* PdTiTeO6 in P-31c: r2SCAN energy above hull 58 meV/atom, cohesive energy 4.72 eV/atom, density 5.93 g/cm³, formation energy with spin-orbit coupling -1.587 eV/atom
* vacancy-ordered double perovskite Cs2TeBr6: r2SCAN lattice constant a 11.073 Å; vs experiment: a = 10.869 Å (powder, synchrotron X-ray diffraction)
* Sc5Mg2Ni2Au in P4/mbm: r2SCAN states at Fermi level with spin-orbit coupling 0.65 per eV per atom
* Co2As in Amm2: r2SCAN nearest neighbours (Co–As) 2.23 Å
* Sr2VS4 in P21/m: r²SCAN+rVV10 formation energy -1.83 eV/atom
* MgZn2SeTe2 in I-4m2: PBEsol volume 27.6 Å³/atom
* Zn3BeS4 in I-42m, holes: r²SCAN+SOC Seebeck coefficient at 300 K (doping 1e+18 per cm³) 570 μV/K, Seebeck coefficient at 300 K (doping 1e+19 per cm³) 375 μV/K, Seebeck coefficient at 300 K (doping 1e+20 per cm³) 200 μV/K, Seebeck coefficient at 300 K (doping 1e+21 per cm³) 71 μV/K
* Ta4SiSb2 in I4/mcm, Mössbauer signal from 121Sb nuclei: r2SCAN isomer shift against InSb (Sb) 1.68 mm/s, quadrupole coupling (Sb) -2.99 mm/s, field gradient Vzz (Sb) 6.83 ×10²¹ V/m², field gradient's asymmetry (Sb) 0.03